Calculated properties

AgLa6Ni3 in P21/m was studied in r2SCAN, where its magnetisation μ_0M equals 0.022 T and its spin polarisation P(E_F) equals -2 %.

MnPtS4 in C2/m was studied in rev-vdW-DF2, where its R(589 nm) equals 47.84 %, its refractive index at a wavelength of 589 nm equals 3.893, its absorption index k at 589 nm equals 2.431, its refractive index at a wavelength of 193 nm equals 1.573 and its absorption index k at 193 nm equals 1.330.

Within PBEsol, α-AgS2Sb in C2/c (initial space group C2/c) is found to have a cell volume per atom of 22.2 Å3/atom. When it is measured, the volume is 23.17 Å³/atom (diffraction).

An erbium atom occupying a cadmium lattice site in Cd3SeTe2 in Cc (4a site at x = 0, y = 0.08, z = 0, growth conditions giving the lowest defect formation energy) was studied in r2SCAN+rVV10 with HSE06 band edges, where its formation energy E_f of the defect with charge +1 for a Fermi level at the top of the valence band equals 0.29 eV and its formation energy E_f of the defect with charge 0 for a Fermi level at the top of the valence band equals 1.75 eV.

S4TlV2 in Imm2 was studied in r2SCAN, where its cell volume per atom equals 21.0 Å3/atom.

Dy2O7Ru2 in Fd-3m (at 600 kelvin) was studied in r2SCAN, where its median MFP of heat-carrying phonons equals 21 nm, its median heat-carrier speed equals 3.0 km s⁻¹ and its median phonon lifetime (heat-carrying modes) equals 5.9 ps.

AlN in R3m was studied in r2SCAN, where its root-mean-square displacement of aluminum along the c axis at 298 K equals 0.056 angstrom, its u_rms,⊥c(Al, 298 K) equals 0.055 angstrom, its root-mean-square displacement of nitrogen along the c axis at 298 K equals 0.058 angstrom and its u_rms,⊥c(N, 298 K) equals 0.058 angstrom.

Within r2SCAN+rVV10, CdCl6IrNa in P-31c is found to have a cell volume per atom of 23.4 Å3/atom.

Within PET-OMAD-S (machine-learned potential), RhVZn in P4/nmm is found to have a frequency of the lowest Γ-point optical mode (negative values denote imaginary frequencies) of 102.5 cm⁻¹.

Au3TiZn in C2/m was studied in r2SCAN, where its local magnetic moment on Ti equals 1.01 μB.

amorphous In72Sn28 oxide was studied in r2SCAN+rVV10 (remark: a learned potential made the glass), where its phonon heat capacity C_v(100 K) in the harmonic approximation equals 0.160 J g⁻¹ K⁻¹, its phonon heat capacity C_v(150 K) in the harmonic approximation equals 0.235 J g⁻¹ K⁻¹, its phonon heat capacity C_v(200 K) in the harmonic approximation equals 0.291 J g⁻¹ K⁻¹, its phonon heat capacity C_v(250 K) in the harmonic approximation equals 0.333 J g⁻¹ K⁻¹, its phonon heat capacity C_v(300 K) in the harmonic approximation equals 0.363 J g⁻¹ K⁻¹ and its phonon heat capacity C_v(400 K) in the harmonic approximation equals 0.399 J g⁻¹ K⁻¹.

CdHo2Sb4 in P-4m2 was studied in r2SCAN+rVV10, where its shear modulus μ equals 30 GPa and its elastic modulus equals 78 GPa.

LaGa2(10-12) on a CuAl2(211) substrate was studied in r2SCAN+rVV10, where its work of separation equals 2.20 J/m^2, its shortest distance across the interface equals 2.44 angstrom and its contact potential difference equals -0.14 eV.

Within vdW-DF-cx, antiperovskite InLa3N is found to have a cell volume per atom of 26.2 Å3/atom. When InLa3N (Pm-3m) is measured, the volume is 26.96 Å³/atom (diffraction).

Within r2SCAN+rVV10, I12NpSe2 in R-3m is found to have an absolute local spin moment on Np including SOC of 3.02 μB and a total spin moment (SOC included) of 2.91 μB per formula unit.

Within r2SCAN+U, Ca4Ni3CoSi8O24 in P2 is found to have a principal EFG component V_zz at the Co site of 10.1 ×10²¹ V/m², an asymmetry parameter η of the Co EFG tensor of 0.47, a modulus of the cobalt nuclear quadrupole coupling e²Qq/h of 103 MHz and a highest-frequency Co NQR line of 21.5 MHz.

the GaN–amorphous Ba2Sc2O5 interface was studied in r2SCAN with hybrid band edges (remark: a learned potential made the glass; this method failed a lab check: barrier for electrons), where its conduction-band offset ΔE_c (Ba2Sc2O5 relative to GaN) equals 1.321 eV.

Within rev-vdW-DF2, Al2Mo3W3 in R32 is found to have a DOS within ~0.2 eV of E_F of 0.452 states/eV per atom.

Within Meep, on r2SCAN, AuInPr in P-62m is found to have an ER of the wire-grid polarizer (WGP) at 365 nm of 28.0 dB and a WGP transmission T (λ = 365 nm) of 67 %.

Mg2ZrPt3 in P-3m1 was studied in r2SCAN, where its ratio of absorption cross-section to particle volume for a small sphere suspended in water at wavelengths of 400 to 700 nm equals 27 μm²/μm³ and its ratio of absorption cross-section to particle volume for a small sphere suspended in water at wavelengths of 700 to 1350 nm equals 3.9 μm²/μm³.

Electrons in Pb3TiO5 in P21 was studied in r2SCAN + SOC, where its highest power factor normalised by the relaxation time at 300 K equals 12 ×10¹⁰ W/(m K² s), its highest power factor normalised by the relaxation time at 600 K equals 23 ×10¹⁰ W/(m K² s) and its highest power factor normalised by the relaxation time at 900 K equals 28 ×10¹⁰ W/(m K² s).

Within HSE06 + SOC, CuLaSn in P63/mmc is found to have an undoped electrical conductivity over relaxation time at 300 K of 110 ×10¹⁸ per Ω m s, an undoped electrical conductivity over relaxation time at 600 K of 110 ×10¹⁸ per Ω m s and an undoped electrical conductivity over relaxation time at 900 K of 110 ×10¹⁸ per Ω m s.

P2Rb2S7Y in C2 was studied in r2SCAN+rVV10, where its energy separation ΔE to the next valence band equals 0.07 eV.

Within HSE06, Be2CuGaSe4 in I-42m is found to have a theoretical min. direct gap of 2.82 eV, a D_calc of 4.98 g/cm3 and an energy relative to the most stable decomposition products of 29 meV per atom.

Within r2SCAN+rVV10, Ba5GeSb2 in Pnma is found to have an electron effective mass along the b axis of 0.60 mₑ, a c-axis electron effective mass of 0.96 mₑ and a m_e*[100] of 1.1 mₑ.

Within r2SCAN, FePt2 in I4/mmm is found to have an elastic constant C11 of 393 GPa, an elastic constant C12 of 128 GPa, an elastic constant C13 of 186 GPa, an elastic constant C33 of 322 GPa, an elastic constant C44 of 97.9 GPa and an elastic constant C66 of 50.3 GPa.

Within HSE06, the (101) facet of orthorhombic FeS2 (S-terminated, with Fe beneath, from the bulk band edges) is found to have a surface electron affinity of 3.39 eV.

Within r2SCAN, monoclinic FeGe is found to have a shear modulus μ of 67 GPa and an elastic modulus of 168 GPa.

GaN/Ga0.4375Al0.5625N (substrate: GaN(10−10)) was studied in HSE06 + SOC, where its electron barrier from GaN into Ga0.4375Al0.5625N equals 0.554 eV, its theoretical energy gap of GaN equals 3.222 eV and its theoretical energy gap of Ga0.4375Al0.5625N equals 4.117 eV.

MoS2SeTeW in Pm was studied in r2SCAN+rVV10, where its hole effective mass m_h* harmonically averaged over directions equals 1.065 mₑ, its maximum zone-centre vibrational frequency of the computational cell equals 413.0 cm⁻¹ and its WMoS3Se–WMoTe3Se mixing energy (R3m endmembers as reference) equals 6.644 meV per atom.

Within r2SCAN+rVV10 with HSE06 band edges, F on S's site in β-GeS2 in P21/c (site 4e at 0.22 0.04 0.38) (remark: further charges may be stable) is found to have a trap level E_t − E_v (+/-) of 1.93 eV and a trap depth E_c − E_t (+/-) of 1.54 eV.

Within r2SCAN, As2Ca2Mn in Ibam is found to have a c-axis electron effective mass of 0.54 mₑ, an electron effective mass along the b axis of 0.54 mₑ and a m_e*[100] of 1.4 mₑ.